[a fit to the RPA's screening (on r2SCAN's bands)] Y₂O₂(O₂) in C2/m: screening parameter = 1.46 Å⁻¹
[r²SCAN] LaGaTeO₆ in P3̄1c: minimum Te–O interatomic distance = 1.93 Å, minimum Ga–O interatomic distance = 1.99 Å, minimum La–O interatomic distance = 2.46 Å
[PBEsol+DMFT at 600 K, paramagnetic] MnHf3N3 in P4/nmm, double counting: following, bands: pbesol, kelvin: 600: band gap of the paramagnetic state from DMFT = 0.0 eV, long-lived local magnetic moment (DMFT) = 2.20 μB, DMFT instantaneous local magnetic moment = 2.85 μB
[r2SCAN+rVV10] BP(110) covered by CuGaSe₂(110): interfacial work of separation = 1.04 J/m², minimum distance across the interface d_min = 2.06 Å, interface dipole potential = -0.67 eV
[r²SCAN] Ti₄O₅ in I4/m: cell volume per atom = 10 Å³/atom
[r²SCAN] BaHf₂F₁₀ in C2/c: mean Bader charge on barium atoms = 1.79 e, mean Bader charge on hafnium atoms = 2.92 e, mean Bader charge on fluorine atoms = -0.76 e
[r2SCAN+U] Cs₂Pu₂Cl₇ in Cmmm: modulus of the Pu atomic spin moment with SO coupling = 5.03 μB, net spin magnetisation including spin-orbit coupling = 10.73 μB per formula unit
[r2SCAN+rVV10] Rb2NaBiBr6 in P21/c: 4p-projected electron count per Rb site in the occupied bands = 6.0, Rb 4p-band center vs. VBM (occupied states) = -9.08 eV, 6s-projected electron count per Bi site in the occupied bands = 2.0, Bi 6s-band center vs. VBM (occupied states) = -9.11 eV, 6p-projected electron count per Bi site in the occupied bands = 2.0, 4p-projected electron count per Br site in the occupied bands = 5.6
[r2SCAN+rVV10] AuI in bilayer form (remark: this method failed a lab check: normal stiffness): out-of-plane interlayer stiffness = 37.7 GPa/nm
[HLE16] Lu₅N₃O₃ in Pmm2 (remark: doubtful): directionally averaged hole effective mass (harmonic mean) = 1.638 m₀
[SevenNet-0 (machine-learned potential)] Y₂TaP₃O in Immm (remark: without LO-TO splitting): maximum zone-center phonon frequency (no LO-TO splitting) = 556 cm^-1
[r2SCAN with HSE06's shift] amorphous As35Si6Te59 (remark: a learned potential made the glass): refractive index (1550 nm) = 4.250
[r²SCAN] BiHfSbO₆ in P3̄1c, (101̄0) slab, top layer Sb (out of HfSb), then a half-occupied layer of O, a half-occupied layer of O, Hf (out of HfSb) and Bi₂O₄: surface energy σ = 1.3 J/m²
[r²SCAN] Os2B3 in P63/mmc: theoretical Eg = 0.0 eV
[r²SCAN] KCuCrSe₃ in P2₁/m: Fermi-level density of states = 0.27 per eV per atom
[r2SCAN+U+rVV10] TiIBr in Pmn21: E_f = -1.2 eV/atom
[r2SCAN+SOC] CuZnGaSe₃ in Cm (remark: The undoped crystal's own electrons and holes change the coefficient by 10 μV/K or more up to 10¹⁸ per cm³ at 600 K and up to 10¹⁹ at 900 K, and the second set's often at heavier doping and lower temperature too. Those values, of which some even have their sign reversed, hang on the gap, and on giving electrons and holes the same relaxation time. r2SCAN usually makes a gap too narrow. HSE06 gives these bands a gap of 1.17 eV): intrinsic Seebeck coefficient at room temperature = -455 μV K⁻¹, intrinsic Seebeck coefficient at 600 K = -227 μV K⁻¹, intrinsic Seebeck coefficient at 900 K = -159 μV K⁻¹
[r2SCAN+rVV10] non-crystalline Si₃₀.₁Ca₇.₁O₅₄N₈.₈ (remark: a learned potential made the glass): optical relative permittivity ε_opt = 2.56, static dielectric constant = 6.21
[r²SCAN] Hf₆ZnGa in P4/mmm: 4p-projected electron count per Ga site in the occupied bands = 2.5, centroid of the occupied Ga 4p PDOS (EF = 0) = -2.69 eV
[r²SCAN] lacunar spinel GeV₄S₈ (remark: without LO-TO splitting): maximum zone-center phonon frequency (no LO-TO splitting) = 432 cm^-1; vs observed: highest zone-centre phonon = 455 cm⁻¹ (at 100 K, by infrared reflectivity, on a single crystal)
[r2SCAN+rVV10] YAgTa₂Te₆ in P1̄: ρ = 7.77 g cm⁻³, decomposition energy ΔEd (compound minus competing phases) = 50 meV per atom, cohesive energy = 4.56 eV/atom, density of states at the Fermi level = 0.40 per eV per atom
[r2SCAN+rVV10] non-crystalline IGO (In:Ga = 66:34) (remark: a learned potential made the glass): Cahill minimum lattice thermal conductivity at room temperature = 0.93 W m⁻¹ K⁻¹, high-T Cahill-Watson-Pohl minimum thermal conductivity = 1.0 W m⁻¹ K⁻¹, vL = 5.10 km s⁻¹, transverse sound velocity vt = 2.60 km s⁻¹
[r²SCAN] Sc₂Ir₃Ga in P6₃/mmc: CIELAB lightness L* = 76, CIELAB a* (+ red, − green) = 3, CIELAB yellow-blue coordinate b* = -5, colour coordinate C* (CIELAB) = 5
[r²SCAN] CoAsS in P2₁3: electric field gradient (EFG) Vzz at cobalt nuclei = -3.15 ×10²¹ V/m², Co quadrupolar asymmetry parameter ηQ = 0.00, absolute value of eQV_zz/h at the cobalt nucleus = 32.0 MHz, maximum cobalt nuclear quadrupole resonance (NQR) frequency = 6.86 MHz, electric field gradient (EFG) Vzz at arsenic nuclei = 25.7 ×10²¹ V/m², As quadrupolar asymmetry parameter ηQ = 0.00
[r²SCAN] Mg2Ir3In in Cmmm: Fermi-level density of states = 0.33 per eV per atom
[HSE06] chalcopyrite ZnSnP2 in I-42d, interstitial Sn: (4+/3+) level relative to the valence band maximum = 0.39 eV, (4+/3+) level's depth below the conduction band minimum = 1.28 eV
[GFN1-xTB (tight binding)] SC16 AlAs, lattice fixed to that of GaAs: incompressibility = 32 GPa; vs observed: unstrained AlAs (F-43m): bulk modulus = 75.3 GPa
[r²SCAN] Heusler Ni₂NbGa in Fm3̄m: reflectance at a wavelength of 450 nm = 48 %, reflectance at a wavelength of 550 nm = 49 %, reflectance at a wavelength of 633 nm = 48 %, reflectance at a wavelength of 650 nm = 48 %
[r2SCAN+rVV10] I41md NbAs(101) on P21/c NdPO4(010) (remark: this method failed a lab check: work of separation): interfacial work of separation = 0.84 J/m²
[LDA] Cu3Au-type ZrPt₃, +1.5% (001) biaxial strain, out-of-plane dimension fixed: electronic density of states near the Fermi level (within about 0.2 eV) = 0.160 states/eV per atom, ⟨vF⟩ = 3.849 10⁵ m/s, energy difference ΔE with respect to the unstrained lattice = 11.75 meV per atom, avg. in-plane stress (+ = tension) = 8.117 GPa
[r²SCAN] UPtGa in P6̄2m: uranium 6d density of states at the Fermi energy per eV per uranium atom = 0.29, uranium 5f density of states at the Fermi energy per eV per uranium atom = 1.14, platinum 5d density of states at the Fermi energy per eV per platinum atom = 0.097, gallium 4s density of states at the Fermi energy per eV per gallium atom = 0.014, gallium 4p density of states at the Fermi energy per eV per gallium atom = 0.17
[r²SCAN] LaCr2B6 in Immm: logarithmic volume derivative of the magnetic moment = 4.65, bulk modulus = 191 GPa